Formula & Symmetry & System & expt. & Method & Remark & Result \\
\hline
Y2PtSi3 & P6/mmm & (10-10) surface, ending in half a plane of Y over 2 Si & - & r2SCAN & - & Δz of surface Y (positive away from the slab center) -0.25 Å \\
BeCdSn2As4 & I-4 & Cd on Sn's site, site 2b at 0 0 0.5, in the growth that favours it most & - & r2SCAN+rVV10 with HSE06 band edges & further charges may be stable & formation energy at the VBM for charge state -1 1.34 eV; formation energy at the VBM for charge state -2 1.48 eV \\
ZnAl2TiO6 & R3 & - & - & r2SCAN+D3(BJ) & - & static dielectric constant 15.9 \\
tetragonal magnesium indium gallium telluride MgInGaTe$_4$ & I$\bar{4}$ & evaluated at temperature T = 300 K & - & r2SCAN+rVV10 & - & percentage ratio of third-order to harmonic forces under classical thermal sampling 20; Γ$_{4ph}$ as a percentage of Γ$_{total}$ for heat-carrying phonons 9; 100 × κ$_C$/(κ$_P$ + κ$_C$) 1 \\
orthorhombic MoCo$_5$ intermetallic & Cmmm & - & - & r2SCAN & - & V/N 11.3 Å^3/atom \\
Pb4Bi3Fe2Cr3O16 & Cm & - & - & r2SCAN+U & - & highest magnetic moment on any atom 3.75 μB; spontaneous magnetization 0.00 T; ferromagnetic stabilization energy relative to the lowest competing magnetic order -38 meV per magnetic atom \\
ZnCdSSe & Pmm2 & - & Cd0.5Zn0.5S0.5Se0.5 (wurtzite, P63mc): band gap = 2.43 eV (film, 300 K, optical transmission) & RS-DDH & - & computed bandgap 1.97 eV \\
tetragonal zirconium titanium nickel germanide ZrTiNi$_2$Ge$_4$ & P4mm & at 15 gigapascals & - & LDA & - & N(E) within ~0.2 eV of E$_F$ 0.624 states/eV per atom \\
monoclinic lanthanum magnesium palladium oxide La$_2$MgPdO$_6$ & P2$_1$/c & - & - & r2SCAN & - & La RMS displacement per axis at 298 K 0.072 Å; Mg RMS displacement per axis at 298 K 0.069 Å; Pd RMS displacement per axis at 298 K 0.052 Å; O RMS displacement per axis at 298 K 0.084 Å \\
orthorhombic lithium magnesium rhenium nitride LiMg$_2$ReN$_4$ & Pmn2$_1$ & - & - & r2SCAN & - & formation energy relative to the convex hull 0.0 meV per atom; cohesive energy 4.79 eV per atom; ρ 4.90 g/cm^3; SOC-corrected formation energy -0.821 eV per atom \\
triclinic Gd$_{10}$C$_4$Cl$_{17}$ & P$\bar{1}$ & - & - & r2SCAN+rVV10 & - & bulk/shear modulus ratio 2.29; longitudinal sound velocity 3.13 km/s; transverse wave speed c$_T$ 1.64 km/s; Debye sound velocity v$_D$ 1.84 km/s; Debye temperature T$_D$ 187 K; minimum lattice contribution to the thermal conductivity 0.42 W/mK \\
NP-LaPtSn & - & - & volume = 23.63 Å³/atom (diffraction) & r2SCAN & - & V/N 24.2 Å^3/atom \\
orthorhombic Ba$_2$ZnBi$_2$ intermetallic & Ibam & n-type carriers & - & HSE06 + SOC & - & S (300 K, doping 1e+18 cm⁻³) 21 μV K⁻¹; S (300 K, doping 1e+19 cm⁻³) 14 μV K⁻¹; S (300 K, doping 1e+20 cm⁻³) -52 μV K⁻¹; S (300 K, doping 1e+21 cm⁻³) -33 μV K⁻¹ \\
tetragonal CdSnAs$_2$(100) covered by tetragonal AlInAs$_2$(001) [zincblende (100)], lattice match 4 & - & - & - & r2SCAN+rVV10 with dielectric-dependent hybrid r2SCAN band edges & not checked against measurements & valence-band edge of AlInAs$_2$ above that of CdSnAs$_2$ -0.37 eV; conduction-band edge of AlInAs$_2$ above that of CdSnAs$_2$ 1.03 eV \\
GaTe & R3m & - & - & r2SCAN and r2SCAN+rVV10 & signs depend on the cell's orientation & lattice contribution to the linear electro-optic coefficient r$_{22}$ 0.15 pm/V; lattice contribution to the linear electro-optic coefficient r$_{33}$ 0.29 pm/V; lattice contribution to the linear electro-optic coefficient r$_{51}$ 0.06 pm/V; lattice contribution to the linear electro-optic coefficient r$_{13}$ 0.06 pm/V \\
monoclinic PdGeS$_3$ & C2/m & Cr at the Pd position & - & r2SCAN+rVV10 with HSE06 band edges & further charges may be stable & zero-phonon energy for electron capture at a centre of charge +1 1.99 eV; d$_{FC}$ (electron capture, initial charge state +1) 0.46 eV; average vibrational quantum for electron capture by a centre of charge +1 25 meV; lower-bound Huang-Rhys factor for capture of an electron by the defect with charge +1 18.8; classical NMP barrier (e⁻ capture, initial charge state +1) 1.26 eV; free-to-bound emission peak (radiative electron capture, initial q = +1) 1.52 eV \\
Cs2CdGeS4 & Fddd & - & - & r2SCAN+rVV10 & - & avg. Bader charge (Cs) 0.84 e; avg. Bader charge (Cd) 0.84 e; avg. Bader charge (Ge) 1.41 e; avg. Bader charge (S) -0.98 e \\
monoclinic BaGa$_2$Si$_2$O$_8$ & C2/c & - & - & HSEsol & - & computed direct band gap 6.02 eV \\
rhombohedral yttrium bismuth nickel oxide YBiNi$_2$O$_6$ & R3 & - & - & r2SCAN+U & - & V/N 12.0 Å^3/atom \\
monoclinic La$_2$MgPt$_2$Al$_3$ intermetallic & Cm & - & - & r2SCAN & - & ρλ along the worst axis 24.6 ×10⁻¹⁶ Ω m² \\
LaZn2As2 & P-3m1 & - & - & r2SCAN & - & absorption cross section per particle volume (C$_{abs}$/V) for a small sphere immersed in water, 400 to 700 nm 11 μm²/μm³; absorption cross section per particle volume (C$_{abs}$/V) for a small sphere immersed in water, 700 to 1350 nm 9.3 μm²/μm³ \\
Sr2NdTaO6 & P21/c & Nd on Sr's site, in the growth that favours it most & - & r2SCAN with HSE06 band edges & further charges may be stable & formation energy with the Fermi level at midgap -1.20 eV \\
hexagonal CaAg$_3$Al$_2$ intermetallic & P6/mmm & - & - & r2SCAN & - & ρλ along the worst axis 16.0 ×10⁻¹⁶ Ω m² \\
Li7Ti5O12 & P1 & - & - & r2SCAN+U shifted to the HSE06 gap & - & computed energy difference ΔE (absorption onset minus band gap) 0.56 eV; threshold energy for direct absorption of 10 per micrometer 2.21 eV; 589 nm absorption coefficient due to k-conserving transitions 4.4 per μm; ideal PCE at 0.5 μm absorber thickness (direct transitions only) 17.8 % \\